Simulation summary

Zr3NiIr2Ga2Al (Amm2) | DFT (r2SCAN) (remark: metallic, and in good metals electrons carry most of the heat) | bulk modulus divided by modulus of rigidity 2.52 | longitudinal acoustic velocity 5.14 km s⁻¹ | transverse sound velocity 2.62 km s⁻¹ | average acoustic velocity 2.94 km s⁻¹ | Debye characteristic temperature 342 K | κ_L,min 0.88 W/m-K
In₄AlP₅ (No. 44) | PET-MAD-S 1.6 (machine-learned potential) | average volume per atom 24.6 Å^3/atom
Sr₃Ga₂P₄ (No. 15) | DFT (r2SCAN) | vibrational contribution to the free energy at 50 K 33 meV atom⁻¹ | vibrational contribution to the free energy at 100 K 29 meV atom⁻¹ | vibrational contribution to the free energy at 200 K 11 meV atom⁻¹ | vibrational contribution to the free energy at 298 K -18 meV atom⁻¹ | vibrational contribution to the free energy at 600 K -149 meV atom⁻¹ | vibrational contribution to the free energy at 1000 K -383 meV atom⁻¹
NbCu₇ (No. 225) | DFT (r2SCAN) | average volume per atom 12.6 Å^3/atom
CaCu5-type GdFe₅ (No. 191) | DFT (r2SCAN) (remark: metallic, and in good metals electrons carry most of the heat) | bulk modulus divided by modulus of rigidity 1.86 | longitudinal acoustic velocity 5.01 km s⁻¹ | transverse sound velocity 2.80 km s⁻¹ | average acoustic velocity 3.12 km s⁻¹ | Debye characteristic temperature 376 K | κ_L,min 0.97 W/m-K
RaAmO₃ (No. 167) | DFT (r2SCAN) | 6d-projected electron count per Am site in the occupied bands 1.5 | DOS-weighted average of E − E_VBM over occupied Am 6d states -3.82 eV | 5f-projected electron count per Am site in the occupied bands 6.0 | DOS-weighted average of E − E_VBM over occupied Am 5f states -1.25 eV | 2p-projected electron count per O site in the occupied bands 4.9 | DOS-weighted average of E − E_VBM over occupied O 2p states -2.98 eV
Sr₂Rh₂Al (No. 15) | DFT (r2SCAN) | Re ε_r at 633 nm wavelength 0.85 | imaginary part of the dielectric constant at a wavelength of 633 nm 17
Al₂(CN₂)₃ (No. 167) | DFT (r2SCAN) | bulk modulus 113 GPa
CoTe₂ (cobalt ditelluride) (No. 164) | r²SCAN+SOC | average volume per atom 23.3 Å^3/atom; vs lab value: CoTe2 (Pnnm): volume = 21.60 Å³/atom (diffraction)
GaAl₃P₃Sb (No. 25) | PET-OMAD-S (machine-learned potential) (remark: without LO-TO splitting) | ω_max(Γ) 427 cm⁻¹
ErZnAsO (No. 129) | r²SCAN+SOC | intrinsic σ/τ along the a axis at 900 K 0.0030 ×10¹⁸ per Ω m s | σ_c/τ (undoped, 900 K) 0.00072 ×10¹⁸ per Ω m s
In₃SbP₂As₂ (No. 38) | DFT (r2SCAN) | softest optical mode frequency at q = 0 (negative if unstable) 28.83 cm⁻¹